Simulation summary

MgFe2Al9 (P6/mmm) was studied in r²SCAN, where its θCW equals 200 K.

K2MoF6 (P-3m1, trigonal) was studied in r²SCAN+U, where its θCW equals -1.3 K.

Within r²SCAN, K2LiCrH6 (P-3m1, trigonal) is found to have a θCW of -11 K.

SrMoF5 (C2/c) was studied in r²SCAN+U, where its θCW equals -7.9 K.

Within r²SCAN, CsGdW2O8 (P-3m1, trigonal) is found to have a θCW of -1.1 K.

MoO(PO4) (Fdd2) was studied in r²SCAN+U (remark: Some of its fitted couplings may be false, so none of these values can be relied on), where its θCW equals -4.9 K. Measurements on MoO(PO4) (P4/n) find a Curie-Weiss temperature of -4 K (give or take 1, in the basal plane, from the magnetic susceptibility, on a single crystal).

Ra2MnB6O12 (R-3) was studied in r²SCAN+U, where its θCW equals -0.57 K.

Hf5Fe4Ag (P4/mmm, tetragonal) was studied in r²SCAN, where its θCW equals 437 K.